* Li$_{3}$CeAs$_{2}$ in P-3m1: HSE06 calculated E$_{g}$ 0.93 eV
* Cs$_{2}$PdS$_{2}$ in Immm: HSE06 calculated E$_{g}$ 2.23 eV
* MgP2O6 in C2/c: GW (G₀W₀@r2SCAN) calculated E$_{g}$ 9.67 eV
* Ca7(CN2)3F8 in P21/m: r2SCANh calculated E$_{g}$ 4.82 eV
* Zn$_{2}$SiO$_{4}$-III in Pnma: HSE06 calculated E$_{g}$ 4.66 eV [experiment: Zn2SiO4 (willemite, R-3): band gap 5.4 eV]
* Ni$_{2}$Si in Fm-3m: optB86b-vdW calculated E$_{g}$ 0.00 eV [experiment: Ni2Si (Pnma): band gap 0 eV (metallic, no gap)]
* schafarzikite-type ZnSb$_{2}$O$_{4}$: an optimally tuned hybrid with spin-orbit coupling calculated E$_{g}$ 4.18 eV
* Bi$_{4}$Ni$_{2}$O$_{9}$ in P2$_{1}$/c: r2SCAN+U calculated E$_{g}$ 1.71 eV
* KH2Cl3 in C2/c: HSE06 calculated E$_{g}$ 6.80 eV
* Na3Sr3AsSb2 in P-62m: PBEsol+D3(BJ) calculated E$_{g}$ 1.05 eV
* zircon-type TiSiO$_{4}$: r2SCAN+U calculated E$_{g}$ 3.20 eV
* In$_{2}$Ge$_{2}$O$_{7}$ in Fd-3m, +1.5% biaxial strain in the (111) plane: PBE0 calculated E$_{g}$ 3.73 eV [experiment: unstrained In2Ge2O7 (C2/m): band gap 4.43 eV]
* NaOsSiO$_{5}$ in C2/c: HSE06 calculated E$_{g}$ 2.33 eV
* TiSn(BO3)2 in R-3: HSE06 calculated E$_{g}$ 3.17 eV
* GaB$_{2}$As$_{2}$Sb in Imm2, +1% biaxial strain in the (100) plane: r2SCAN+rVV10 calculated E$_{g}$ 0.00 eV
* PbMnVCl$_{6}$ in P-31c: HSE06 calculated E$_{g}$ 3.42 eV
* Mo$_{2}$GaC in R3m: r2SCAN calculated E$_{g}$ 0.00 eV [experiment: Mo2GaC (P63/mmc): band gap 0 eV (a metal, no gap)]
* EuB2Se4 in I422: HSE06 calculated E$_{g}$ 1.87 eV
* TaSbO$_{4}$F$_{2}$ in C2: HSE06 calculated E$_{g}$ 4.61 eV
* Ti$_{8}$Si$_{2}$C$_{3}$N in Cm: r2SCAN calculated E$_{g}$ 0.00 eV
* C$_{2}$H$_{2}$CaO$_{4}$ in P4$_{3}$2$_{1}$2: r2SCAN+rVV10 calculated E$_{g}$ 5.12 eV
* C$_{6}$H$_{11}$NO$_{5}$ in P1, +0.5% uniaxial strain along [010]: HSE06+D3(BJ) calculated E$_{g}$ 6.63 eV
* ZnAlON in Pmn2$_{1}$: HSE06 calculated E$_{g}$ 3.60 eV
* GdAgO$_{2}$ in R-3m: HSE12s calculated E$_{g}$ 3.89 eV
* ordered Si$_{0.5}$Sn$_{0.5}$ in P6$_{3}$mc, +2% biaxial strain in the (0001) plane: PBEsol calculated E$_{g}$ 0.00 eV
* Ti$_{5}$Pd in Cmmm, +1% uniaxial strain along [100]: BEEF-vdW calculated E$_{g}$ 0.00 eV
* VCr$_{7}$ in I4/mmm: HSE06 calculated E$_{g}$ 0.00 eV
* ordered MgPtAl$_{0.5}$Ga$_{0.5}$ in P-6m2, 1 + 1 superlattice: BEEF-vdW calculated E$_{g}$ 0.00 eV
* BaAl$_{2}$SiSe$_{6}$ in P1, +1.2% biaxial strain in the (010) plane: GW (G₀W₀@HSE06) calculated E$_{g}$ 4.09 eV
* Rb$_{3}$Bi$_{2}$NpSe$_{6}$ in C2/m: HSE06 calculated E$_{g}$ 2.11 eV
* ordered ZnSe$_{0.8}$S$_{0.2}$ in R3m: r2SCAN+rVV10 calculated E$_{g}$ 1.90 eV [experiment: ZnSe0.8S0.2 (P63mc): band gap 2.84 eV (nanostructure, UV-vis absorption edge)]
* SrCd3O4 in Pm-3m: OFR2 calculated E$_{g}$ 0.00 eV